Simulation summary

crystal; space group; functional; result; observed
CsTlTe2Se4; I-42m, tetragonal; r2SCAN+rVV10; "first-neighbor distance r(Tl–Se) 2.72 angstrom; first-neighbor distance r(Te–Se) 2.81 angstrom; first-neighbor distance r(Cs–Se) 3.52 angstrom"; -
P4O7Se; P-1; DD-RSH-CAM with spin-orbit coupling; offset of the lowest direct gap above the band gap calculated with DD-RSH-CAM 0.14 eV; -
BaO2 (barium peroxide); Cmcm, orthorhombic; SevenNet-l3i5 (machine-learned potential); volume 21.8 A^3/atom; BaO2 (I4/mmm): volume = 16.52 Å³/atom (diffraction)
Zr8Co6PdPt; P2/m; DFT-r2SCAN; "isotropic aggregate V_P 4.996 km/s; transverse elastic wave velocity in the polycrystal 2.491 km/s; Debye temperature (elastic) 322.7 K"; -